First-principles data

With DD-RSH-CAM, we obtain for CsK2InBr4 (I4/mmm) a calculated smallest valence-to-conduction band gap at the same k-point of 4.605 eV.
With r2SCAN+D3(BJ), we obtain for W2S3Te (Pm) a calculated smallest valence-to-conduction band gap at the same k-point of 1.602 eV.
Calculations on n-butane (C4H10) (-3.6% (001) biaxial strain, out-of-plane dimension fixed) with SCAN0 yield a calculated smallest valence-to-conduction band gap at the same k-point of 9.646 eV.
Calculations on BiInCs2Br6 (Fm-3m, No. 225) (biaxial ε_∥ = +1%, (001) plane) with WC yield a calculated smallest valence-to-conduction band gap at the same k-point of 0.942 eV.
Calculations on CSe2 (P42/mnm) (at 0.5 GPa) with HSE06+D3 yield a calculated smallest valence-to-conduction band gap at the same k-point of 2.970 eV.
Calculations on chalcopyrite cadmium germanium phosphide (I-42d, No. 122) with HSE06 yield a calculated smallest valence-to-conduction band gap at the same k-point of 1.670 eV. As measured, it has a band gap of 1.8 eV (chalcopyrite, 298 K).
With r2SCANh, we obtain for AgAlS2 (P-4m2) (at 0.5 GPa) a calculated smallest valence-to-conduction band gap at the same k-point of 2.779 eV. In the lab, AgAlS2 (I-42d) at ambient pressure shows a band gap of 3.13 eV (single crystal, room-temperature gap).
Calculations on Mg2Ga3AlO8 (R3m) (-1.5% biaxial strain in the (0001) plane) with HSE06 yield a calculated smallest valence-to-conduction band gap at the same k-point of 5.124 eV.
With LC-ωPBE, we obtain for MgSnF6 (Fm-3m) a calculated smallest valence-to-conduction band gap at the same k-point of 13.48 eV.
With HSE06, we obtain for palladium tetrafluoride (Fdd2, No. 43) (remark: doubtful) a calculated smallest valence-to-conduction band gap at the same k-point of 3.086 eV.
With HSE06, we obtain for As4SeS (P-1, No. 2) a calculated smallest valence-to-conduction band gap at the same k-point of 0.625 eV.
Calculations on Pb2Na2S3 (C2/m, No. 12) (uniaxial [001] strain of +1.5%, laterally clamped) with HSE06 yield a calculated smallest valence-to-conduction band gap at the same k-point of 2.139 eV.
With PBE0-1/3, we obtain for SO3 (P21/c) a calculated smallest valence-to-conduction band gap at the same k-point of 9.323 eV.
With HSE06, we obtain for CdZn4Se2Te3 (R3m) a calculated smallest valence-to-conduction band gap at the same k-point of 1.511 eV and a reciprocal of the direction-averaged inverse hole effective mass of 0.259 m₀.
Calculations on Nb3HfO6 (R-3, No. 148) with HSE06 yield a calculated smallest valence-to-conduction band gap at the same k-point of 2.235 eV.
With LDA, we obtain for HgPtCl6 (C2/m) a calculated smallest valence-to-conduction band gap at the same k-point of 1.328 eV.
Calculations on the Sc2Ge2Se5 (010) surface (Cm, No. 8) (10.9 Å thick film) with r2SCAN yield a calculated smallest valence-to-conduction band gap at the same k-point of 1.696 eV.
With evGW@r2SCAN, we obtain for C10H16N2O2 (P-1, No. 2) (external pressure of 0.5 GPa) a calculated smallest valence-to-conduction band gap at the same k-point of 6.048 eV.
With HSE06+D3, we obtain for CBr2Se4 (Pna21) (+1.5% uniaxial strain along [010]) a calculated smallest valence-to-conduction band gap at the same k-point of 2.686 eV, an E_strained − E_unstrained of -0.012 meV/atom and an axial stress under uniaxial loading (tensile positive) of 0.075 GPa.
With HSE06, we obtain for dicalcium stannide (Fm-3m, No. 225) (in the Ca2Ge lattice) a calculated smallest valence-to-conduction band gap at the same k-point of 1.034 eV. When unstrained Ca2Sn (Pnma) is measured, the band gap is 0.9 eV (298 K, from conductivity slope or optical absorption edge, not stated which).
With GW (G₀W₀@r2SCAN), we obtain for hexagonal barium bromide (uniaxial [1-100] strain of +3%, laterally clamped) a calculated smallest valence-to-conduction band gap at the same k-point of 6.056 eV.
Calculations on SnAg4SiS2Te4 (Cm, No. 8) (uniaxial [010] strain of +3.6%, laterally clamped) with HSE06 yield a calculated smallest valence-to-conduction band gap at the same k-point of 1.068 eV, an E_strained − E_unstrained of 6.008 meV/atom and an axial stress under uniaxial loading (tensile positive) of 1.685 GPa.
Calculations on Sc5RbTe8 (C2/m, No. 12) (uniaxial [100] strain of +2%, laterally clamped) with HSE06 yield a calculated smallest valence-to-conduction band gap at the same k-point of 1.315 eV.
With HSE12s+SOC, we obtain for the (100) surface of In4AlP2Sb3 (C2) (19.5 Å film) a calculated smallest valence-to-conduction band gap at the same k-point of 1.326 eV.